Computed values

1. VP4O12 in C2/m: r2SCAN+U calculated min. direct gap 1.48 eV
2. (NH4)2FeF5·H2O in Pbcn: HSE06 calculated min. direct gap 5.14 eV
3. orthorhombic Ca2LaCu2GaO7 in Ima2: r2SCAN+U calculated min. direct gap 1.49 eV
4. n = 2 Ruddlesden–Popper Sr3Ti2O7: r2SCAN+U+rVV10 calculated min. direct gap 2.83 eV
5. triclinic BaAg2VSeS3 in P1: HSE06 calculated min. direct gap 0.38 eV
6. Ag2CuTaTe4 in P-42m: HSE06 calculated min. direct gap 2.23 eV, calculated band-gap energy (incl. SOC) 1.65 eV, calculated lowest direct energy gap with spin–orbit effects 2.20 eV
7. spinel CdSc2Se4: HSE06 calculated min. direct gap 1.37 eV, calculated band-gap energy (incl. SOC) 1.22 eV
8. trigonal Ta3SBr6Cl in P3m1: HSE06 calculated min. direct gap 1.59 eV, calculated band-gap energy (incl. SOC) 1.60 eV, calculated lowest direct energy gap with spin–orbit effects 1.60 eV
9. monoclinic C14H13N3O3S in P21: HSE06 calculated min. direct gap 4.62 eV, calculated band-gap energy (incl. SOC) 4.43 eV
10. CdO in P42/mnm: HSE06 calculated min. direct gap 1.12 eV, calculated band-gap energy (incl. SOC) 1.11 eV, calculated lowest direct energy gap with spin–orbit effects 1.11 eV; vs experiment: CdO (Fm-3m): smallest direct gap = 2.28 eV, optical gap = 2.3 eV (direct)
11. monoclinic SrCaLaBiO6 in Pc: HSE06 calculated min. direct gap 4.16 eV
12. orthorhombic CuGeO3 in Pmma: r2SCAN calculated min. direct gap 1.98 eV; vs experiment: CuGeO3 (dehydrated dioptase type, R-3): band gap = 3.47 eV (powder, 300 K, UV-VIS reflectance)